First-principles data

| crystal | symmetry | case | functional | remark | result | lab value |
|---|---|---|---|---|---|---|
| amorphous Hf49Ti29Al22 oxide | - | - | r2SCAN+rVV10 | a learned potential made the glass | glass-limit thermal conductivity at 300 K from Cahill's formula 1.1 W/(m·K); Cahill–Pohl κ_min(T → ∞) 1.2 W/(m·K); compressional wave velocity 5.47 km s⁻¹; shear sound velocity 2.85 km s⁻¹ | - |
| Sr2Zn2O2TeS | P3m1 | - | r2SCAN | - | B/G 2.00; longitudinal acoustic velocity 4.51 km s⁻¹; transverse speed of sound 2.47 km s⁻¹; mean acoustic wave velocity 2.75 km s⁻¹; characteristic Debye temperature Θ 296 K; amorphous limit of the lattice thermal conductivity 0.68 W/(m·K) | - |
| Ba2CaTeO6 | No. 225 | H_i, defect formation energy minimized over growth conditions | r2SCAN with HSE06 band edges | - | formation energy E_f of the defect with charge +1 for a Fermi level at the top of the valence band -1.28 eV; formation energy E_f of the defect with charge 0 for a Fermi level at the top of the valence band 2.99 eV; formation energy E_f of the defect with charge -1 for a Fermi level at the top of the valence band 6.62 eV | - |
| rubidium tetraphenylborate | No. 121 | - | r2SCAN and r2SCAN+rVV10 | - | low-frequency dielectric constant 3 | - |
| HgZnS2 | No. 115 | - | r2SCAN | - | high-frequency dielectric constant 7.10; vibrational part of the static dielectric constant 8.43; index of refraction (n) 2.66; birefringence 0.005; sub-gap reflectivity R 0.206; electronic polarizability volume 14.4 Å³ per formula unit | - |
| C16H12N2 | No. 14 | - | r2SCAN+rVV10 | - | formation enthalpy 0.0 eV per atom | - |
| ordered YIn2.5Ga0.5 | No. 55 | - | r2SCAN | - | Bader partial charge averaged over Y sites 1.47 e; Bader partial charge averaged over In sites -0.46 e; Bader partial charge averaged over Ga sites -0.65 e | - |
| trigonal BaSi2 | P-3m1 | - | PBEsol | without LO-TO splitting | top zone-centre optical mode 415 1/cm | BaSi2 (orthorhombic, Pnma): highest zone-centre phonon = 486 cm⁻¹ (film, Raman microscopy) |
| NbNOF6 | P-1 | - | r2SCAN+rVV10 | - | crystal density 3.31 g/cm3; E_coh 4.67 eV per atom | - |
| LaNi3 | No. 166 | V_La^0, 6c position, (x, y, z) = (0, 0, 0.14), lanthanum-rich environment | r2SCAN | - | formation energy before geometry optimization 2.55 eV; ΔM_tot 2.7 μB | - |
| YTi2Ga4 | No. 139 | - | r2SCAN | - | shear modulus G 62.0 GPa; elastic modulus 155 GPa; Poisson's ratio ν 0.25; crystal density 6.22 g/cm3; bulk modulus under hydrostatic loading 101 GPa; elastic anisotropy index Aᵁ 0.42 | - |
| YCo2B2C | I4/mmm | - | r2SCAN | - | ρλ along the worst axis 22.4 ×10⁻¹⁶ Ω m² | - |
| Ca2SbAt | R-3m | - | r2SCAN+rVV10 | - | Bader partial charge averaged over Ca sites 1.44 e; Bader partial charge averaged over Sb sites -2.01 e; Bader partial charge averaged over At sites -0.86 e | - |
| NiSb/O-terminated diamond(111) contact | - | - | r2SCAN | - | interface energy -1.32 J/m^2 | - |
| LaRu3Si2 | P6/mmm | neutral Ru vacancy, Ru-rich | r2SCAN | - | formation energy before geometry optimization 1.95 eV; ΔM_tot 0.0 μB | - |
| rock-salt HfN | Fm-3m | - | PET-OMat-S (machine-learned potential) | - | V/N 12 A^3/atom | volume = 11.53 Å³/atom (diffraction) |